Calculated properties

Task: estimate the r²SCAN result for lithium peroxide [P4₂/mnm] (uniaxially strained by +0.8% along [100]).
Answer: V/N 9.6 Å^3/atom
Measurements on unstrained LiO (P63/mmc) find a volume of 8.37 Å³/atom (diffraction).

Q: What does r²SCAN give for N3 Ta1 Zr2 [P6₃/mmc]?
A: The V/N is 11.5 Å^3/atom.

Q: What does r²SCAN give for Ba4RhAsCl2 [P2/m]?
A: The V/N is 35.1 Å^3/atom.

Task: estimate the r²SCAN result for Ba1 Ir1 O4 Sr1 [I4mm].
Answer: V/N 14.6 Å^3/atom

Q: What does r²SCAN give for Ge3O4 [P42/mbc]?
A: The V/N is 13.0 Å^3/atom.

Task: estimate the r²SCAN result for Bi1 C2 Sn1 Ti4 [P-6m2].
Answer: V/N 15.4 Å^3/atom

Task: estimate the PBEsol result for Al4 In2 P3 Sb3 [P3m1] (biaxial ε∥ = -1%, (0001) plane).
Answer: V/N 25.8 Å^3/atom

Q: What does r²SCAN give for Am2 N4 P1 [Pnma]?
A: The V/N is 12.6 Å^3/atom.

Q: What does r²SCAN give for Ag5 Ba2 S6 Y1 [C2/m]?
A: The V/N is 23.3 Å^3/atom.

Task: estimate the vdW-DF2 result for Cu1 Mg1 P2 Y1 [P3m1].
Answer: V/N 20.3 Å^3/atom

Task: estimate the HSE06 result for Ba4Sn [I4/m].
Answer: V/N 55.1 Å^3/atom

Task: estimate the HSE06 result for Mg2 Se4 Sn1 [I-42m].
Answer: V/N 29.1 Å^3/atom

Q: What does r²SCAN give for As4 P1 Sc5 [I4/m]?
A: The V/N is 20.2 Å^3/atom.

Q: What does r2SCAN+rVV10 give for Ge1 N1 Sn1 Sr2 [P2₁/m]?
A: The V/N is 25.1 Å^3/atom.

Task: estimate the r2SCAN+U result for Cr1 Mg30 O32 V1 [P4/mmm].
Answer: V/N 9.4 Å^3/atom

Task: estimate the r²SCAN result for Ni1 Sb1 Ta1 [P6₃/mmc].
Answer: V/N 16.2 Å^3/atom

Q: What does r2SCAN+rVV10 give for PtHg4Cl2 [I4/mmm]?
A: The V/N is 28.4 Å^3/atom.

Q: What does r²SCAN give for SrLaGa4 [P6/mmm]?
A: The V/N is 24.8 Å^3/atom.

Task: estimate the r²SCAN result for Cs2HgZn2GeTe6 [C2/c].
Answer: V/N 37.8 Å^3/atom

Q: What does HSE06 give for Pd2 Pt1 Sc1 [P4/mmm]?
A: The V/N is 15.7 Å^3/atom.

Task: estimate the r2SCAN+rVV10 result for Sb1 Se5 Y7 [Cmcm].
Answer: V/N 25.1 Å^3/atom

Q: What does r²SCAN give for Ca2 In1 Ni2 [Cmmm]?
A: The V/N is 21.4 Å^3/atom.

Task: estimate the r²SCAN result for Co1 Si2 Zr2 [C2/m].
Answer: V/N 15.9 Å^3/atom

Q: What does HSE06 give for Cs1 Li2 Rb1 S2 [P4mm]?
A: The V/N is 25.1 Å^3/atom.

Q: What does PBEsol give for Ta2Ru5Co [P4/mmm] (+3% biaxial strain in the (100) plane)?
A: The V/N is 14.2 Å^3/atom.

Task: estimate the r²SCAN result for Mg3 Mn2 N4 [Pnma].
Answer: V/N 10.4 Å^3/atom

Q: What does r²SCAN give for NbMoAlC [P-3m1]?
A: The V/N is 13.9 Å^3/atom.

Q: What does r²SCAN give for La1 Nb1 Sn2 [Cmcm]?
A: The V/N is 26.8 Å^3/atom.

Q: What does rev-vdW-DF2 give for skippenite (Bi₂Se₂Te) (pressure: 1.5 GPa)?
A: The V/N is 29.7 Å^3/atom.
In the lab, Bi2Se2Te (R-3m) at ambient pressure shows a volume of 29.43 Å³/atom (diffraction).

Task: estimate the r²SCAN result for Al2 Au1 Ir2 Mn1 Ti2 [P-4m2].
Answer: V/N 14.3 Å^3/atom

Q: What does MACE-MPA-0 (machine-learned potential) give for orthorhombic nickel germanide [Pnma] (biaxial ε∥ = +0.8%, (010) plane)?
A: The V/N is 13.8 Å^3/atom.
In experiments on unstrained NiGe (Pnma), the volume is 13.40 Å³/atom (diffraction).

Q: What does r²SCAN give for LuIn2BiTe4 [P2/m]?
A: The V/N is 33.8 Å^3/atom.